Simulation summary

YSnF7 (P21/c, no. 14)
functional: r2SCAN
Y root mean square displacement (1D RMSD) at 298 K: 0.074 angstrom
Sn root mean square displacement (1D RMSD) at 298 K: 0.072 angstrom
F root mean square displacement (1D RMSD) at 298 K: 0.120 angstrom

FeNi6Pt (P4/mmm, no. 123)
functional: r2SCAN
elastic modulus c11: 365 GPa
elastic modulus c12: 116 GPa
elastic modulus c13: 179 GPa
elastic modulus c33: 296 GPa
elastic modulus c44: 126 GPa
elastic modulus c66: 63.3 GPa

MgCdGe2As4 (I-4)
functional: r2SCAN+rVV10
electron effective mass m*: 0.08 m0

full-Heusler HfNi2Sn, (110) facet, 8.8-Å-thick slab
functional: HSE06
remark: doubtful: it includes the strain energy of another functional's geometry
γ_surf: 1.73 J/m^2

GaAlP2 (P-4m2)
functional: PET-MAD-S 1.6 (machine-learned potential)
average volume per atom: 20.4 Å3/atom

Ba3Ni7C2 (R-3m)
functional: PBEsol+DMFT at 600 K with a fixed double counting
magnetic-ion contribution to the states at the poorer edge of the DMFT gap (0 if there is no gap or a wide band sets it): 0.00 %

NbWO4 (P-421m, no. 113)
functional: HSE06
average DOS within approximately ±0.4 eV of the Fermi level: 0.285 states/eV per atom

CaRh2Al2 (P4/nmm, no. 129)
functional: r2SCAN
mean Bader atomic volume of calcium: 13.4 Å^3
mean Bader atomic volume of rhodium: 29.9 Å^3
mean Bader atomic volume of aluminum: 8.3 Å^3

Mo2WRu3Ni6 (C2/m, no. 12), (001)-plane biaxial strain: -2.4%
functional: PET-OMat-S (machine-learned potential)
energy relative to the unstrained structure: 23.61 meV per atom
⟨σ_∥⟩ (tension positive): -13.07 GPa

WSnS2Se2 (P-3m1, no. 164)
functional: vdW-DF3-opt1
average volume per atom: 21.4 Å3/atom

NH4OCN (P4/nmm)
functional: r2SCAN+rVV10
electric field gradient V_zz at C: -3.43 ×10²¹ V/m²
asymmetry parameter of the electric field gradient at C: 0.00
electric field gradient V_zz at H: 2.69 ×10²¹ V/m²
asymmetry parameter of the electric field gradient at H: 0.01
abs(C_Q) for H: 0.186 MHz
highest ν_NQR(H): 0.140 MHz

Rb2OsCl4F2 (I4/mmm, no. 139)
functional: r2SCAN+rVV10
average volume per atom: 24.5 Å3/atom

AgCrS2 (R-3m)
functional: r2SCAN
valence-band hole effective mass within the ab plane: 1.8 m0
m_h* (∥ c): 1.4 m0

Fe2Al3Ga (C2), +0.5% biaxial strain in the (001) plane
functional: PBEsol
lowest optical phonon frequency at Γ (imaginary shown as negative): 110.0 cm-1

WTiSiGe3 (C2, no. 5)
functional: PET-OMAD-S (machine-learned potential)
G_VRH: 101.0 GPa
isotropic Young's modulus in the Voigt–Reuss–Hill (VRH) scheme: 249.5 GPa
ν (Hill average): 0.234
polycrystalline longitudinal sound velocity: 5.700 km/s
aggregate shear-wave velocity V_S: 3.357 km/s
θ_D from the mean sound velocity: 451.7 K

YCo2Si2 (I4/mmm, no. 139)
functional: r2SCAN
bare Drude plasma energy: 4.08 eV
minimum unscreened plasma energy over polarizations: 3.45 eV
ħω of the lowest plasmon: 17.42 eV
−ε_1/ε_2 at 633 nm: 0.19
opaque-surface solar absorptance α_sol: 45 %
T_lum (film thickness 10 nm): 40 %

EuNpO4 (R-3m, no. 166)
functional: r2SCAN+U
n(Np 5f) per atom summed over filled states: 3.5
barycentre of the filled part of the Np 5f band referenced to the Fermi energy: -1.87 eV
n(O 2p) per atom summed over filled states: 4.6
barycentre of the filled part of the O 2p band referenced to the Fermi energy: -3.23 eV

Ti4B2N3 (P-3m1, no. 164), spin-orbit: if heavy
functional: r2SCAN
r2SCAN electron-phonon resistivity at 300 K in the lowest-resistivity direction, including any SOC correction: 25.44 μΩ-cm
r2SCAN electrical resistivity anisotropy ratio (max/min, including any SOC correction): 1.15
phonon-limited resistivity at 77 K from the Ziman formula (r2SCAN, including any spin-orbit correction): 2.00 μΩ-cm
phonon-limited TCR at 300 K (r2SCAN, including any SOC correction): 0.441 % per K
electron Drude lifetime τ_D at T = 300 K from r2SCAN, with spin–orbit correction if any: 5.6 fs
plasma energy ħω_p calculated with r2SCAN, including any SOC shift: 5.58 eV

ScSnTe (P4/nmm, no. 129), (001)-plane biaxial strain: +1%
functional: HSE06
average volume per atom: 25.5 Å3/atom

TlAlOS (Pca21, no. 29)
functional: r2SCAN+rVV10
E_above_hull: 66 meV per atom
cohesive energy: 4.80 eV per atom
crystal density: 5.83 g/cm^3
E_form (SOC): -1.760 eV per atom

perovskite CaZrS3, holes
functional: HSE06 + spin-orbit coupling
maximum power factor divided by relaxation time at 300 K with a Seebeck coefficient magnitude of at least 100 μV/K: 4.2 ×10¹⁰ W/(m K² s)
maximum power factor divided by relaxation time at 600 K with a Seebeck coefficient magnitude of at least 100 μV/K: 23 ×10¹⁰ W/(m K² s)

C14H11N2O11Tb (P-1)
functional: r2SCAN+rVV10
hole effective mass at 9° from the normal to the ac plane: 25 m0
effective hole mass along a direction tilted 13° from the normal to the b–c plane: 46 m0

HgGeSe (P21/m, no. 11)
functional: TASK
calculated band gap: 0.00 eV

Sr2MgSi2O7 (P21/c, no. 14)
functional: r2SCAN + spin-orbit coupling
band gap E_g including spin-orbit coupling (r2SCAN): 5.26 eV
measured: Sr2MgSi2O7 (P-421m): optical gap = 7.29 eV (powder, 10 K, host exciton peak in synchrotron VUV excitation spectrum)

BiAsO4 (P21/c)
functional: HSE06
electronic dielectric constant: 4.32
index of refraction: 2.08
Δn: 0.071
reflectance in the transparent region below the gap: 0.123
high-frequency polarizability α_∞: 10.1 Å³ per formula unit
measured: refractive index = 2.2 (rooseveltite, at 589 nm)

CaCu2F6 (C2/m, no. 12)
functional: r2SCAN
m_e* at 5° from the ab-plane normal: 38 m0
m_e* along b: 42 m0

Ag2CdSnTe2Se2 (C2, no. 5), V_Ag^{×} defect, in the silver-rich limit
functional: r2SCAN+rVV10
energy of formation: 0.37 eV

Sn2Pt2S3Se5 (Pm, no. 6)
functional: HISS+SOC
calculated band gap: 1.09 eV

ZrNiB4 (Cmmm, no. 65)
functional: PBEsol
average DOS within approximately ±0.4 eV of the Fermi level: 0.302 states/eV per atom
G_VRH: 167.1 GPa
isotropic Young's modulus in the Voigt–Reuss–Hill (VRH) scheme: 411.3 GPa
ν (Hill average): 0.231
polycrystalline longitudinal sound velocity: 8.825 km/s
aggregate shear-wave velocity V_S: 5.223 km/s

cubic Nb3Sn(110) on half-Heusler TaRuSb(110)
functional: r2SCAN+rVV10 with HSE06 band edges
remark: this method failed a lab check: a barrier's change between two metals on one substrate
electron injection barrier: 0.60 eV
hole injection barrier: 0.65 eV

Hf9Ta7N24 (R3, no. 146)
functional: r2SCAN
average volume per atom: 12.2 Å3/atom

Sc2SbSe (R-3m, no. 166)
functional: LDA
ΔE_f: -1.40 eV per atom